First-principles data

[r2SCAN] TiV2WN4 [P3m1], on the lattice of TiTa2WN4: density of states within about 0.2 eV of the Fermi level = 0.290 states/eV per atom
[r2SCAN] Na2PdF4 [P21/c]: field gradient Vzz (Na) = 0.58 ×10²¹ V/m², field gradient's asymmetry (Na) = 0.44, quadrupole coupling size (Na) = 1.47 MHz, highest NQR line (Na) = 0.759 MHz
[PBE] Ca5(PO4)3F [P63/m]: isotropic shear modulus = 37.7 GPa, isotropic Young's modulus = 97.8 GPa, isotropic Poisson's ratio = 0.297, elastic constant C11 = 126 GPa, elastic constant C12 = 36.6 GPa, elastic constant C13 = 62.4 GPa [experiment: shear modulus 46.4 GPa (apatite, powder, natural mineral, isotropic compact, extrapolated from high pressure to full density, ultrasonic wave propagation), Young's modulus 119 GPa (ceramic), Poisson's ratio 0.27 (fluorapatite, isotropic polycrystal average), C11 143.4 GPa (fluorapatite, single crystal, 298 K, natural crystal, ultrasonic pulse superposition), C12 50 GPa (by ultrasound, on a single crystal), C13 57.5 GPa (fluorapatite, single crystal, 298 K, natural crystal, ultrasonic pulse superposition)]
[r²SCAN+rVV10 with HSE06 band edges] monoclinic BaSe2 (barium selenide) [C2/c], substitutional I impurity at the Se site (ISe), in the growth regime where the defect forms most readily: formation energy with Fermi level at valence band top (charge +1) = 0.40 eV, formation energy with Fermi level at valence band top (charge -1) = 1.87 eV
[r²SCAN+rVV10] orthorhombic AsBaCaMgP [Cmc2_1]: mean electron mass = 0.38 electron masses
[r2SCAN] monoclinic TaVPd4 intermetallic [C2/m]: states at the Fermi level = 0.44 per eV per atom
[r2SCAN] monoclinic CNNa [Cc], at p = 0.5 GPa: volume = 15.9 Å³ per atom
[r2SCAN] tetragonal Pd3Zn intermetallic [I4/mmm]: resistivity times mean free path along worst axis = 20.1 ×10⁻¹⁶ Ω m²
[HSE06] rhombohedral Tl3MnIn3Br8 (thallium manganese indium bromide) [R-3m]: sizes of the largest moments within atomic spheres (Mn) = 4.59 μB
[r²SCAN+rVV10] monoclinic CaAcAgTe3 (calcium actinium silver telluride) [P2_1/m], small hole polaron (remark: no self-trapped carrier was found): trapping energy = 0.00 eV
[HSE06] K2CuVSe2S2 [C2/c]: calculated least direct gap = 2.27 eV
[r2SCAN] monoclinic BiSc4SeTe2 [P2/m]: reflectance (450 nm) = 33 %, reflectance (550 nm) = 30 %, reflectance (633 nm) = 34 %, reflectance (650 nm) = 34 %
[r²SCAN+rVV10] amorphous B35Si31C25O9 at 2.072 g/cm³ (remark: a learned potential made the glass): Young's modulus = 129.193 GPa, mean bond length = 1.847 Å, formation energy = 0.000 eV/atom, pressure = -4.673 GPa
[r²SCAN+U] monoclinic Al3CrO6 (aluminum chromium oxide) [Pc]: electrons per atom (filled shells, Al 3p) = 0.7, band centre from the valence band top (filled shells, Al 3p) = -4.82 eV, electrons per atom (filled shells, Cr 3d) = 4.1, band centre from the valence band top (filled shells, Cr 3d) = -1.99 eV, electrons per atom (filled shells, O 2p) = 5.1, band centre from the valence band top (filled shells, O 2p) = -3.61 eV
[r2SCAN] rhombohedral YScSe2 (yttrium scandium selenide) [R3m]: net moment = 0.00 μB per atom
[SevenNet-0 (machine-learned potential)] Ti4Cd3 [P6/mmm]: shear modulus (Hill average) = 34.30 GPa, Young's modulus (Hill average) = 92.74 GPa, elastic constant C11 = 191.5 GPa, elastic constant C12 = 112.5 GPa, elastic constant C13 = 59.72 GPa, elastic constant C33 = 131.7 GPa